Computed values

LaAgSe₂ in R-3m, No. 166 was studied in r²SCAN+rVV10, where its average Bader charge of Ag equals 0.37 e, its average Bader charge of La equals 1.83 e and its average Bader charge of Se equals -1.10 e.
Within LDA, TaPt₃ in Pmmn, No. 59 (remark: doubtful: it includes the strain energy of another functional's geometry) is found to have an E_f of -0.74 eV per atom.
Am in P6₃/mmc, No. 194 was studied in r²SCAN, where its E_f equals 0.00 eV per atom.
Within HSE06, the (001) K₂VBr₆ surface in C2/m, No. 12 (5.9 Å thick film) is found to have a CBM depth below vacuum of 5.08 eV.
Within MACE-MPA-0+D3(BJ) (machine-learned potential), K₂BaMo₂O₈ in R-3m, No. 166 (uniaxial strain ∥ [1-100]: +2%) is found to have an E_strain of 0.662 meV atom⁻¹ and a σ (uniaxial, tension positive) of 0.593 GPa.
V₇Ru in Im-3m, No. 229 was studied in r²SCAN, where its atomic volume equals 13.2 Å^3/atom.
Rb2CaUSe4 in P2/m was studied in r²SCAN+rVV10, where its formation energy relative to the convex hull equals 0.0 meV atom⁻¹, its cohesion energy equals 4.36 eV per atom, its density equals 5.10 g/cm3 and its spin-orbit-corrected formation energy per atom equals -1.776 eV per atom.
Within r²SCAN, Hf₃TaAl₂C₂ in P3m1, No. 156 is found to have an E_f of -0.73 eV per atom.
Within r²SCAN+U, TlCa₂PuCl₈ in P2/m, No. 10 is found to have a volume magnetization μ0M of 0.16 T.
Sr₂ZnTeO₆ in C2/m, No. 12 was studied in r²SCAN, where its Zn 3d electron count per atom (filled states) equals 9.9, its occupied Zn 3d band centre relative to the VBM equals -4.19 eV, its Te 5s electron count per atom (filled states) equals 0.7, its occupied Te 5s band centre relative to the VBM equals -9.24 eV, its Te 5p electron count per atom (filled states) equals 1.2 and its occupied Te 5p band centre relative to the VBM equals -5.20 eV.
ordered Cd₀.₁₂₅Hg₀.₈₇₅Te in R3m, No. 160 was studied in Stillinger-Weber (force field), where its atomic volume equals 33.7 Å^3/atom.
CaZn₅Al₂ in Immm, No. 71 was studied in r²SCAN, where its wavelength at the reflectance minimum equals 630 nm and its dip reflectance equals 57 %.
Within r²SCAN, LaCu₉Zn₂ in I4₁/amd, No. 141 is found to have a (ρλ)_max (worst transport axis) of 17.3 ×10⁻¹⁶ Ω m².
La₂YSbO₇ in Imma, No. 74 was studied in r²SCAN, where its frequency of the strongest IR mode equals 347 cm-1, its intensity of the strongest infrared line equals 1445 km/mol, its total IR intensity equals 9569 km/mol and its max. polar LO freq. equals 700 cm-1.
Within r²SCAN + SOC, Sr2BiInO6 in P21/c is found to have an intrinsic σ/τ along the most conductive axis at 900 K of 0.0012 ×10¹⁸ per Ω m s and an intrinsic conductivity per relaxation time σ/τ at 900 K along the least conductive axis of 0.00086 ×10¹⁸ per Ω m s.
CdH₂P₂O₇ in C2/c, No. 15 was studied in r²SCAN, where its electron effective mass along an axis tilted 20 degrees from [10−1] equals 0.48 m0, its electron effective mass along b equals 0.49 m0 and its electron effective mass along an axis tilted 4 degrees from [101] equals 0.54 m0.
Ca₂Mo₃O₈ in P6₃mc, No. 186 was studied in HSE06, where its magnetic moment per atom equals 0.00 μB/atom.
Within evGW0@PBEsol, Cd₂AlNS₂ in Cmc2₁, No. 36 (lattice fixed to that of Zn₂AlNS₂) is found to have a calculated electronic band gap of 3.15 eV.
Within r²SCAN, Bi₁₂GeO₂₀ in I23, No. 197 is found to have an elastic stiffness coefficient c11 of 122 GPa, an elastic stiffness coefficient c33 of 122 GPa and an elastic stiffness coefficient c44 of 25.3 GPa. In the lab, it shows a C11 of 128.48 GPa (single crystal, 300 K) and a C44 of 25.52 GPa.
Within HISS, WPtRh in P4/nmm, No. 129 is found to have an elastic stiffness coefficient c33 of 482.1 GPa, an elastic stiffness coefficient c44 of 98.10 GPa, a Hill-averaged Poisson ratio of 0.330, an isotropic aggregate VP of 5.042 km/s, a transverse sound velocity vt of the polycrystalline aggregate of 2.541 km/s and a Debye temperature from elastic constants of 346.4 K.
Ba₂FeO₃F in P4/nmm, No. 129 (at T = 300 K) was studied in r²SCAN+U, where its median group velocity of heat-carrying phonons along the direction of lowest thermal conductivity equals 2.0 km/s and its median τ of heat-carrying phonons along the direction of lowest κ equals 22 ps.
Within r²SCAN, Ag₂MgHfO₄ in Pnnm, No. 58 is found to have a magnetic moment per atom of 0.00 μB/atom.
Within r²SCAN, Mg3Sn in P63/mmc is found to have an unscreened free-electron (Drude) plasma energy of 6.17 eV, a smallest principal Drude plasma energy ħω_p of 5.82 eV, a lowest plasmon excitation energy of 12.52 eV, a LSPR quality factor −ε′/ε″ (λ = 633 nm) of 0.92, a percentage of solar radiation absorbed by an opaque slab of 24 % and a luminous transmittance T_lum for a 10 nm thin film of 13 %.
Ta₆CoGa₂ in P-62m, No. 189 was studied in r²SCAN, where its unscreened free-electron (Drude) plasma energy equals 3.64 eV, its smallest principal Drude plasma energy ħω_p equals 2.02 eV, its lowest plasmon excitation energy equals 20.42 eV, its percentage of solar radiation absorbed by an opaque slab equals 42 %, its luminous transmittance T_lum for a 10 nm thin film equals 20 % and its width of the hyperbolic frequency range equals 0.00 eV.
Within r²SCAN, TlCaBiO₄ in Imma, No. 74 is found to have a conduction-band effective mass of 0.88 m0.
AgMg3Zn2 in Amm2 was studied in rVV10, where its electronic density of states near the Fermi level (within about 0.4 eV) equals 0.297 states/eV per atom and its E_mix (ref. AgZn₅ and AgMg₅, both P-62m) equals -51.88 meV atom⁻¹.
Within r²SCAN, MgPt6Zn5 in Immm is found to have a distance between the nearest platinum and zinc atoms of 2.64 angstrom and a distance between the nearest magnesium and platinum atoms of 2.70 angstrom.
AcBO₃ in Pnma, No. 62 was studied in r²SCAN shifted to the HSE06 gap, where its direct optical absorption onset E_onset at 1 μm⁻¹ equals 7.04 eV, its calculated offset of the absorption onset above the band gap equals 0.39 eV, its direct optical absorption onset E_onset at 10 μm⁻¹ equals 7.96 eV, its α_dir(589 nm) equals 0.00 per μm and its ideal solar cell efficiency for a 0.5 μm thick absorber with direct absorption only equals 0.0 %.
RbAuC2 in P4/mmm was studied in PBEsol (remark: doubtful: two programs disagree under PBEsol), where its reflectance (589 nm) equals 23.07 %, its 589 nm refractive index equals 2.823 and its extinction coefficient k at 589 nm equals 0.252.
NpAsS in P2₁/m, No. 11 was studied in r²SCAN, where its Np local moment equals 3.63 Bohr magnetons and its S local moment equals -0.05 Bohr magnetons.
Within r²SCAN, Na₃Pt₉B₅ in Cmcm, No. 63 is found to have a CIE L* of 76, an a* of 1, a CIELAB b* (+ yellow, − blue) of 5 and a C* value in CIELAB color space of 5.
Within r²SCAN, the (100) Co₃In₂Sn₂ surface in Immm, No. 71 is found to have a WF of 4.45 eV.